First-principles data

With r2SCAN on a learned potential's paths, we obtain for In_i migration in In4ScY3 (P4/mmm) (path: the easiest) a migration barrier of 0.73 eV.
Calculations on xenotime-type gadolinium orthoarsenate (+3.38% shear strain between [110] and [001]) with PBE0 yield a frequency of the lowest Γ-point optical mode (negative values denote imaginary frequencies) of 98.93 cm-1.
Calculations on LaCu3Cr4O12 (Im-3) with r2SCAN+U yield a mean Bader atomic volume of lanthanum of 15.4 Å3, a mean Bader atomic volume of copper of 8.9 Å3, a mean Bader atomic volume of chromium of 7.2 Å3 and a mean Bader atomic volume of oxygen of 10.4 Å3.
Calculations on Sc4AuAlC2 (P-6m2) with r2SCAN yield an interband imaginary permittivity ε″ at 3 eV of 9.4 and an interband imaginary permittivity ε″ at 5 eV of 6.3.
With HSEsol, we obtain for Ni5FeMn4 (C2/m) a density of electronic states g(E) within roughly 0.2 eV on either side of the Fermi level of 0.179 states/eV per atom, a spin polarisation of the electronic states near the Fermi level of 35.43 % and a highest spin moment of any atom of 3.989 μB.
With r2SCAN+rVV10 shifted to the HSE06 gap, we obtain for AlAuS2 (Cmme) a RI at 589 nm (along a) of 2.47, a refractive index n along [010] at λ = 589 nm of 2.79 and a nc(589 nm) of 2.30.
With r2SCAN, we obtain for Zr3MgN4 (I4/mmm) an electrical resistivity at 300 K of 21.3 μΩ-cm.
With r2SCAN+rVV10, we obtain for half-Heusler titanium nickel tin (F-43m) a bulk modulus of 141 GPa. Experiment gives it a bulk modulus of 124.9 GPa.